First-principles data

1. amorphous Zn70Zr30 oxide: r²SCAN+rVV10 (remark: a learned potential made the glass) Cahill-Pohl minimum thermal conductivity at 300 K 0.99 W/(m K), Cahill-Pohl minimum thermal conductivity at high temperature 1.1 W/(m K), longitudinal speed of sound 5.44 km/s, transverse speed of sound 2.69 km/s
2. CaNb2Al4 in I4/mmm: r²SCAN states at the Fermi level per eV per atom of its element (Ca 3d) 0.61, states at the Fermi level per eV per atom of its element (Nb 4d) 1.34, states at the Fermi level per eV per atom of its element (Al 3p) 0.37
3. ZrTi<sub>2</sub>Mn in Immm: r²SCAN resistivity times mean free path along worst axis 14.9 ×10⁻¹⁶ Ω m²
4. iron(II) pyrophosphate in P-1: GW (G0W0 from r²SCAN) computed least direct gap 4.25 eV, computed band gap with spin-orbit coupling 4.20 eV, quasiparticle weight at valence top 0.69, quasiparticle weight at conduction bottom 0.70
5. HfZr<sub>32</sub>Te<sub>31</sub> in Cm: r²SCAN largest atomic moment 0.48 μB, magnetisation 0.00 T, size of the spin polarisation at Fermi level 0.00 %, lead of parallel spins over the best other order -8 meV per magnetic atom
6. bismuth tetroxide in C2/c, uniaxially strained by -0.8% along [100]: r²SCAN lattice constant a 12.32 Å, lattice constant b 5.176 Å, lattice constant c 5.614 Å, density 9.373 g/cm³, mean distance to the nearest neighbour 2.106 Å, shortest distance from Bi to its first shell of neighbours 2.080 Å; vs expt.: BiO2 (C2/c): a = 12.367, b = 5.118, c = 5.567 Å (powder diffraction, on the paper's own axes)
7. F-43m GaSb(110) on P63/mmc MoTe2(0001): r²SCAN+rVV10 work of separation 0.236 J/m², shortest distance across 3.74 Å, interface dipole -0.0136 eV
8. La2ZrFe9 in R-3m: r²SCAN states at the Fermi level 0.79 per eV per atom